Calculated properties

Compound, Symmetry, Method, Remark, Result, expt.
BiRuO5, "P1, No. 1", HSE06, -, maximum absolute site-projected moment within Ru spheres 0.51 Bohr magnetons; maximum absolute site-projected moment within O spheres 0.13 Bohr magnetons, -
MnSnGeO6, "P42nm, No. 102", HSE06, -, maximum absolute site-projected moment within Mn spheres 2.66 Bohr magnetons, -
BaSn2VF8, "P-1, No. 2", HSE06, -, maximum absolute site-projected moment within V spheres 2.28 Bohr magnetons, -
C12H13CuN3O8, "P-1, No. 2", HSE06, -, maximum absolute site-projected moment within Cu spheres 0.77 Bohr magnetons, -
MgMnBr6, P-31m, HSE06, -, maximum absolute site-projected moment within Mn spheres 3.56 Bohr magnetons, -
CrV3O9, "C2/c, No. 15", HSE06, -, maximum absolute site-projected moment within Cr spheres 2.39 Bohr magnetons, -
CoMn2Ti3(PO4)6, P1, HSE06, -, maximum absolute site-projected moment within Mn spheres 4.36 Bohr magnetons; maximum absolute site-projected moment within Co spheres 2.62 Bohr magnetons, -
ZnRhSnS4, "Imma, No. 74", HSE06, -, maximum absolute site-projected moment within Rh spheres 0.46 Bohr magnetons, -
NaNiRhCl6, "P-31c, No. 163", HSE06, -, maximum absolute site-projected moment within Ni spheres 1.70 Bohr magnetons, -
Ca2Co2P2N, "C2/m, No. 12", HSE06, -, maximum absolute site-projected moment within Co spheres 1.51 Bohr magnetons; maximum absolute site-projected moment within N spheres 0.22 Bohr magnetons, -
MgCoTi(PO4)3, "R3c, No. 161", HSE06, -, maximum absolute site-projected moment within Co spheres 3.13 Bohr magnetons, -
ThV2O6, C2/m, HSE06, -, maximum absolute site-projected moment within V spheres 0.79 Bohr magnetons, -
KPd(SO4)2, "C2/m, No. 12", HSE06, -, maximum absolute site-projected moment within Pd spheres 0.65 Bohr magnetons, -
Tl3ZnMn2F9, "P-3m1, No. 164", HSE06, -, maximum absolute site-projected moment within Mn spheres 4.27 Bohr magnetons, -
Rb2KCeBr6, "P21/c, No. 14", HSE06, -, maximum absolute site-projected moment within Ce spheres 0.99 Bohr magnetons, -
AgCu5F12, "P-1, No. 2", HSE06, -, maximum absolute site-projected moment within Cu spheres 0.82 Bohr magnetons; maximum absolute site-projected moment within Ag spheres 0.62 Bohr magnetons, -
Ba3Mg2Bi4, C2/m, HSE06, -, maximum absolute site-projected moment within Bi spheres 0.21 Bohr magnetons, -
RuIrS4, "P21/c, No. 14", HSE06, -, maximum absolute site-projected moment within S spheres 0.21 Bohr magnetons, -
VS4I, "P-1, No. 2", HSE06, -, maximum absolute site-projected moment within V spheres 1.08 Bohr magnetons, -
copper oxysulfate, "Pnnm, No. 58", HSE06, -, maximum absolute site-projected moment within Cu spheres 0.69 Bohr magnetons, "Cu2O(SO4) (monoclinic dolerophanite, C2/m): ordered moment 0.86 μB (for Cu, 1.5 K, neutron powder diffraction)"
Sr2ZnNi2(PO4)4, "P1, No. 1", HSE06, -, maximum absolute site-projected moment within Ni spheres 1.80 Bohr magnetons; maximum absolute site-projected moment within O spheres 0.42 Bohr magnetons, -
SrCo2(PO4)2·2H2O, "C2/m, No. 12", HSE06, -, maximum absolute site-projected moment within Co spheres 2.65 Bohr magnetons, -
Ni8RhSe8, "Fm-3m, No. 225", HSE06, -, maximum absolute site-projected moment within Ni spheres 0.81 Bohr magnetons; maximum absolute site-projected moment within Rh spheres 0.27 Bohr magnetons, -
BiFeVO5, "P-1, No. 2", HSE06, -, maximum absolute site-projected moment within Fe spheres 3.43 Bohr magnetons, -
MnSnRuO6, "P42nm, No. 102", HSE06, -, maximum absolute site-projected moment within Mn spheres 2.70 Bohr magnetons; maximum absolute site-projected moment within Ru spheres 1.19 Bohr magnetons, -
CaPm3Mn4O12, "Pm, No. 6", HSE06, 4f moments left out, maximum absolute site-projected moment within Mn spheres 3.31 Bohr magnetons, -
Cs2AgRuCl6, "P-3m1, No. 164", HSE06, -, maximum absolute site-projected moment within Ru spheres 0.78 Bohr magnetons, -
Ni2P5O16, P2/c, HSE06, -, maximum absolute site-projected moment within Ni spheres 0.82 Bohr magnetons, -
Cs3Ag2UBr9, P-3m1, HSE06, -, maximum absolute site-projected moment within U spheres 1.94 Bohr magnetons, -
RbMn4(PO4)3, "Pnnm, No. 58", HSE06, -, maximum absolute site-projected moment within Mn spheres 4.24 Bohr magnetons, -
MgCrSF5, P1, HSE06, -, maximum absolute site-projected moment within Cr spheres 2.41 Bohr magnetons; maximum absolute site-projected moment within S spheres 0.43 Bohr magnetons, -
Fe3B7O14, "Cc, No. 9", HSE06, -, maximum absolute site-projected moment within Fe spheres 3.84 Bohr magnetons; maximum absolute site-projected moment within O spheres 0.16 Bohr magnetons, -